| Formula | Space group | System | observed | Functional | Remark | Result |
|---|---|---|---|---|---|---|
| 1T-TiTe2 | P-3m1 | under biaxial strain of -3% in the (11-20) plane | - | optB88-vdW | - | N(E) within ~0.2 eV of EF 0.489 states/eV per atom; mean magnitude of the group velocity on the Fermi surface 3.780 10⁵ m/s; ΔE vs. the undeformed cell 12.01 meV atom⁻¹; average of the two in-plane principal stresses (tension taken as positive) -2.419 GPa |
| Cd3(C4O4)2(OH)2 | C2/m | - | volume 11.71 Å³/atom (291 K, diffraction) | r²SCAN+rVV10 | - | volume per atom 11.6 A^3/atom |
| Pb2Ge(SeO3)4 | P2_1/c | evaluated at temperature T = 600 K | - | r2SCAN | - | a-axis lattice thermal conductivity of a single 100 nm grain 0.95 W/m-K; b-axis κph within one 100 nm crystallite 0.75 W/m-K; lattice thermal conductivity along the c axis within a single 100 nm grain 0.99 W/m-K |
| cubic BaTe(100) on cubic SrSe(100) | - | - | - | r²SCAN+rVV10 | - | separation work 0.353 J/m²; minimum interfacial distance 3.37 Å; interface dipole potential step ΔV 0.182 eV |
| melilite-type Ba2MgGe2O7 | - | - | - | r2SCAN | - | specific heat capacity at room temperature 0.419 J/g·K |
| Rb2Ge4O9 | P6_3/m | - | - | r²SCAN0, of the electrons alone, at long wavelengths | - | birefringence 0.031; real part of the refractive index 1.679 |
| Cs2Cu(CO3)2 | Fdd2 | - | - | r2SCAN | - | energy offset ΔE to the next same-spin valence band 0.27 eV |
| LiCa7Ge3H3 | Pnma | Ge_i defect | - | r²SCAN with HSE06 band edges | - | transition level ε(+/2+) measured from the VBM 0.10 eV; transition level ε(+/2+) measured down from the CBM 1.14 eV; transition level ε(0/+) measured from the VBM 0.32 eV; transition level ε(0/+) measured down from the CBM 0.92 eV |
| CsLaSiS4 | P2_1/m | - | - | r²SCAN+rVV10 | - | splitting of the top two valence bands 0.02 eV |
| orthopyroxene MgGeO3 | - | Vac_O defect, 8c site (0.03, 0.69, 0.49) | - | HSE06 | further charges may be stable | transition level ε(0/2+) measured from the VBM 2.54 eV; transition level ε(0/2+) measured down from the CBM 2.45 eV |
| RbCr3S3 | P6_3/m | - | - | r2SCAN | - | average volume of rubidium atoms by Bader partitioning 28.1 Å3; average volume of chromium atoms by Bader partitioning 12.6 Å3; average volume of sulfur atoms by Bader partitioning 29.4 Å3 |
| C10H16AgF6N4P | C2/c | - | - | r²SCAN+rVV10 shifted to the HSE06 gap | - | direct absorption onset at α = 1 μm⁻¹ 3.52 eV; calculated absorption onset energy minus bandgap 0.00 eV; direct absorption onset at α = 10 μm⁻¹ 3.52 eV; α at 589 nm (direct transitions only) 0.00 per μm; ideal solar cell efficiency η (thickness L = 0.5 μm, direct absorption) 1.2 % |
| RhPt2Ge3 | R-3c | - | - | r2SCAN | - | free-carrier plasma energy without interband screening 6.76 eV; lowest principal unscreened plasma frequency 5.70 eV; ħω of the lowest plasmon 18.47 eV; plasmonic figure of merit −ε′/ε″ at 633 nm 0.53; solar absorptivity of the opaque material 35 %; visible light transmittance of a 10 nm film 32 % |
| CsCl-type ScZn | - | - | - | r2SCAN | - | L* value 75; a* 0.00; colour coordinate b* 3; CIELAB chroma C* 3 |
| Rb3LiU3Se8 | R-3m | - | - | r²SCAN+rVV10 | - | average electron effective mass 4.90 m_0 |
| Fr2LiAlAs2 | Ibam | - | - | r²SCAN+rVV10 | - | electron occupation of the 3p subshell per aluminum atom 1.9; electron occupation of the 4s subshell per arsenic atom 1.6; occupied As 4s band centre relative to the VBM -9.66 eV; electron occupation of the 4p subshell per arsenic atom 4.4; occupied As 4p band centre relative to the VBM -1.48 eV |
| CaPt3 | R-3m | - | - | r2SCAN | - | volume per atom 18.4 A^3/atom |
| TiTa2Ru3 | P4/mmm | - | - | MS-PBEl | - | formation energy per atom -0.50 eV per atom |
| SrCuGa | P63/mmc | - | - | HSEsol | - | N(E) within ~0.2 eV of EF 0.655 states/eV per atom |
| WCu7 | Fm-3m | - | - | EAM (force field) | without LO-TO splitting | highest-frequency Γ mode without LO–TO splitting 287 1/cm |
| Ti6Mo3WRh2 | I4mm | - | - | PET-OMat-S (machine-learned potential) | - | formation energy per atom -0.32 eV per atom |
| MgSiP2 | Pna21 | Al on Mg's site | - | r²SCAN with HSE06 band edges | - | no. of unpaired e⁻ (charge +1) 0.00; no. of unpaired e⁻ (charge 0) 1 |
| Ta2WCu | P4/mmm | (110) slab, t_film = 6.9 Å | - | HSE03 | - | calculated Eg 0.00 eV |
| Sr8Fe2Ru2O13 | C2/m | evaluated at temperature T = 600 K | - | r²SCAN+U | - | phononic part of the thermal conductivity 2.2 W/m-K; isotopically pure lattice thermal conductivity 2.2 W/m-K; polycrystalline lattice thermal conductivity (100 nm grain size) 1.9 W/m-K; thermal diffusivity due to phonons 0.81 mm²/s; isochoric volumetric heat capacity 2.68 MJ/(m³ K); heat-capacity-weighted phonon–phonon linewidth in per cent of frequency 5.6 |